Simulation summary

AgIn with 3/10 substitution of Ag atoms by Zn / r2SCAN (remark: it fails the test of stability) / volume change relative to the constituent elements: -1.33 % / enthalpy of formation: 0.0294 eV/atom / energy above competing phases: 0.072 eV/atom
NiAu2, (001) film, about 13 Å thick / PBEsol+DMFT / γ: 12.540 mJ/(mol K²)
amorphous Co-Fe-P-B (29 at.% Fe, 17 at.% P and 9 at.% B, balance Co) / r2SCAN (remark: a learned potential made the glass) / vibrational entropy at room temperature: 3.13 k_B per atom / E<sub>ZPE</sub>: 45.8 meV per atom
SnRuMg (space group I4mm) / r2SCAN / distance to the convex hull: 18 meV per atom / atomization energy per atom: 3.95 eV per atom / DOS at E<sub>F</sub>: 0.09 per eV per atom / bare Sommerfeld coefficient: 0.66 mJ/(mol K²) / ρ<sub>calc</sub>: 7.90 g/cc / formation energy with SOC: -0.196 eV per atom
Cu<sub>12</sub>As<sub>4</sub>S<sub>13</sub> tennantite / r2SCAN / distance to the convex hull: 15 meV per atom / atomization energy per atom: 3.62 eV per atom / DOS at E<sub>F</sub>: 0.60 per eV per atom / bare Sommerfeld coefficient: 40.9 mJ/(mol K²) / ρ<sub>calc</sub>: 4.70 g/cc [experiment: density = 4.642 g/cm³ (tetrahedrite, 298 K, X-ray diffraction)]
cubic Dy<sub>2</sub>O<sub>3</sub> / r2SCAN / 300 K volume: 15.01 Å^3/atom / density at room temperature: 8.25 g/cc / bulk modulus K<sub>0</sub> in the static approximation: 156 GPa / incompressibility at 0 K: 153 GPa / incompressibility at room temperature: 151 GPa / constant-pressure heat capacity at room temperature: 103.0 J/(mol K) [experiment: volume = 15.01 Å³/atom (diffraction), density = 8 g/cm³, bulk modulus = 150 GPa (293 K), heat capacity = 116.3 J/(mol K) (298 K)]
PdTiZr<sub>2</sub>N (space group P4/mmm) / r2SCAN / distance to the convex hull: 93 meV per atom / atomization energy per atom: 6.04 eV per atom / DOS at E<sub>F</sub>: 0.70 per eV per atom / bare Sommerfeld coefficient: 8.30 mJ/(mol K²) / ρ<sub>calc</sub>: 7.21 g/cc
double perovskite CrCa<sub>2</sub>SbO<sub>6</sub> / r2SCAN+U / heat capacity at constant volume (50 K): 18 J/(mol K) / heat capacity at constant volume (100 K): 70 J/(mol K) / heat capacity at constant volume (200 K): 150 J/(mol K) / heat capacity at constant volume (298 K): 191 J/(mol K) / heat capacity at constant volume (600 K): 231 J/(mol K) / heat capacity at constant volume (1000 K): 243 J/(mol K)
Hg3SeS2 (space group Cmc21) / r2SCAN+rVV10 / distance to the convex hull: 40 meV per atom / atomization energy per atom: 2.05 eV per atom / DOS at E<sub>F</sub>: 0.004 per eV per atom / bare Sommerfeld coefficient: 0.054 mJ/(mol K²) / ρ<sub>calc</sub>: 7.72 g/cc / formation energy with SOC: -0.218 eV per atom
Ru<sub>2</sub>Sc<sub>2</sub>Si<sub>2</sub>C (space group C2/m) / r2SCAN / distance to the convex hull: 71 meV per atom / atomization energy per atom: 6.13 eV per atom / DOS at E<sub>F</sub>: 0.50 per eV per atom / bare Sommerfeld coefficient: 8.26 mJ/(mol K²) / ρ<sub>calc</sub>: 5.63 g/cc
Y3Ir2CuAl3 (space group P-62m) / r2SCAN / distance to the convex hull: 62 meV per atom / atomization energy per atom: 5.38 eV per atom / DOS at E<sub>F</sub>: 0.47 per eV per atom / bare Sommerfeld coefficient: 9.90 mJ/(mol K²) / ρ<sub>calc</sub>: 7.79 g/cc / formation energy with SOC: -0.780 eV per atom
Ba2Rh5Sn4 (space group Fmmm) / r2SCAN / distance to the convex hull: 22 meV per atom / atomization energy per atom: 4.63 eV per atom / DOS at E<sub>F</sub>: 0.51 per eV per atom / bare Sommerfeld coefficient: 13.2 mJ/(mol K²) / ρ<sub>calc</sub>: 8.30 g/cc / formation energy with SOC: -0.598 eV per atom
Mg14NbSb (space group P-6m2) / r2SCAN / distance to the convex hull: 106 meV per atom / atomization energy per atom: 2.04 eV per atom / DOS at E<sub>F</sub>: 0.50 per eV per atom / bare Sommerfeld coefficient: 18.7 mJ/(mol K²) / ρ<sub>calc</sub>: 2.63 g/cc / formation energy with SOC: 0.022 eV per atom
VPd<sub>3</sub>Te<sub>8</sub> (space group C2/m) / r2SCAN+rVV10 / distance to the convex hull: 51 meV per atom / atomization energy per atom: 3.54 eV per atom / DOS at E<sub>F</sub>: 0.47 per eV per atom / bare Sommerfeld coefficient: 13.3 mJ/(mol K²) / ρ<sub>calc</sub>: 7.68 g/cc / formation energy with SOC: -0.345 eV per atom
SrTaF7 (space group P21/m) / r2SCAN / heat capacity at constant volume (50 K): 44.1 J/(mol K) / heat capacity at constant volume (100 K): 93.6 J/(mol K) / heat capacity at constant volume (200 K): 155.7 J/(mol K) / heat capacity at constant volume (298 K): 185.4 J/(mol K) / heat capacity at constant volume (600 K): 213.3 J/(mol K) / heat capacity at constant volume (1000 K): 220.5 J/(mol K)
HfZrVN2 (space group Cm), on the lattice of HfZrTiN2 / PBEsol+DMFT / γ: 6.015 mJ/(mol K²)
BiYSr (space group I4/mmm) / r2SCAN+rVV10 / distance to the convex hull: 24 meV per atom / atomization energy per atom: 3.82 eV per atom / DOS at E<sub>F</sub>: 0.54 per eV per atom / bare Sommerfeld coefficient: 3.78 mJ/(mol K²) / ρ<sub>calc</sub>: 6.17 g/cc / formation energy with SOC: -0.852 eV per atom
Pd<sub>2</sub>SrBaAs<sub>2</sub> (space group P-3m1) / r2SCAN+rVV10 / distance to the convex hull: 4 meV per atom / atomization energy per atom: 4.27 eV per atom / DOS at E<sub>F</sub>: 0.65 per eV per atom / bare Sommerfeld coefficient: 9.18 mJ/(mol K²) / ρ<sub>calc</sub>: 6.62 g/cc
Ti<sub>3</sub>Te (space group Pm-3n) / PET-OMAD-S (machine-learned potential) / lowest zone-center optical phonon frequency (negative if imaginary): 98.13 1/cm / average linear thermal expansion coefficient at room temperature: 11.92 ppm/°C / thermodynamic Grüneisen parameter γ<sub>th</sub> at room temperature: 1.809 / Cp (300 K): 95.52 J/(mol K) / entropy at 298.15 K: 125.20 J/(mol K)
Cr2Co5Ir (space group I4/mmm) / PBEsol+DMFT / γ: 62.024 mJ/(mol K²)
Ti<sub>4</sub>CO (space group P2/m), on the lattice of Zr4CO / PBEsol+DMFT / γ: 18.114 mJ/(mol K²)
Ag<sub>8</sub>Cu (space group I4/mmm) / r2SCAN / distance to the convex hull: 30 meV per atom / atomization energy per atom: 2.95 eV per atom / DOS at E<sub>F</sub>: 0.25 per eV per atom / bare Sommerfeld coefficient: 5.40 mJ/(mol K²) / ρ<sub>calc</sub>: 10.26 g/cc
Sr<sub>3</sub>Ba<sub>8</sub> (space group C2/m) / r2SCAN / distance to the convex hull: 0.0 meV per atom / atomization energy per atom: 2.00 eV per atom / DOS at E<sub>F</sub>: 0.59 per eV per atom / bare Sommerfeld coefficient: 15.4 mJ/(mol K²) / ρ<sub>calc</sub>: 3.19 g/cc
Ag5PdSn2 (space group I4/mmm) / PET-OMAD-S (machine-learned potential) / average linear thermal expansion coefficient at room temperature: 23.80 ppm/°C / thermodynamic Grüneisen parameter γ<sub>th</sub> at room temperature: 3.169 / Cp (300 K): 208.64 J/(mol K) / entropy at 298.15 K: 364.48 J/(mol K)
Sc4Fe2O (space group I4/mmm), on the lattice of Sc4Ga2O / PBEsol+DMFT / γ: 60.109 mJ/(mol K²)
Al<sub>2</sub>BeSiN<sub>4</sub> (space group I-4) / r2SCAN, harmonic / DFT-r2SCAN zero point energy: 107.3 meV per atom / r2SCAN vibrational entropy at 298 K: 68.0 J/(mol K)
FeNaCs<sub>2</sub>F<sub>6</sub> (space group Fm-3m) / r2SCAN+U / heat capacity at constant volume (50 K): 64 J/(mol K) / heat capacity at constant volume (100 K): 136 J/(mol K) / heat capacity at constant volume (200 K): 201 J/(mol K) / heat capacity at constant volume (298 K): 224 J/(mol K) / heat capacity at constant volume (600 K): 243 J/(mol K) / heat capacity at constant volume (1000 K): 247 J/(mol K)
Lu7YO12 (space group I212121) / r2SCAN / phonon contribution to the entropy (T = 50 K): 32 J/(mol K) / phonon contribution to the entropy (T = 100 K): 116 J/(mol K) / phonon contribution to the entropy (T = 200 K): 290 J/(mol K) / phonon contribution to the entropy (T = 298 K): 436 J/(mol K) / phonon contribution to the entropy (T = 600 K): 746 J/(mol K) / phonon contribution to the entropy (T = 1000 K): 990 J/(mol K)
Al<sub>4</sub>Au<sub>3</sub>La<sub>2</sub>Si<sub>2</sub> (space group Cmmm) / r2SCAN / distance to the convex hull: 0.0 meV per atom / atomization energy per atom: 4.57 eV per atom / DOS at E<sub>F</sub>: 0.34 per eV per atom / bare Sommerfeld coefficient: 8.8 mJ/(mol K²) / ρ<sub>calc</sub>: 7.69 g/cc / formation energy with SOC: -0.802 eV per atom
In<sub>2</sub>LaSr (space group Pmmm) / r2SCAN / distance to the convex hull: 43 meV per atom / atomization energy per atom: 3.20 eV per atom / DOS at E<sub>F</sub>: 0.47 per eV per atom / bare Sommerfeld coefficient: 4.40 mJ/(mol K²) / ρ<sub>calc</sub>: 5.92 g/cc
Ca3BiP (space group Pnma) / r2SCAN+rVV10 / heat capacity at constant volume (50 K): 46.0 J/(mol K) / heat capacity at constant volume (100 K): 83.0 J/(mol K) / heat capacity at constant volume (200 K): 110.0 J/(mol K) / heat capacity at constant volume (298 K): 117.5 J/(mol K) / heat capacity at constant volume (600 K): 123.0 J/(mol K) / heat capacity at constant volume (1000 K): 124.0 J/(mol K)
rutile GeO2 (space group P42/mnm), element: Ge / harmonic phonons in HSE06 (as a correction to r2SCAN's) / upper edge divided by lower edge of the lowest-frequency gap in the HSE06 phonon spectrum (set to 1 without a gap): 1.03 / harmonic ZPVE at the HSE06 level: 85.4 meV per atom / S<sub>vib</sub> (298 K, HSE06): 39.9 J/(mol K) / harmonic vibrational specific heat C<sub>v</sub> at T = 298 K calculated with HSE06: 50.1 J/(mol K) / Ge phonon band center from HSE06: 291 1/cm / HSE06 mean force constant of Ge: 447 N/m [experiment: standard entropy = 40 J/(mol K) (tetragonal, 298 K), heat capacity = 50.166 J/(mol K) (crII, 298.15 K)]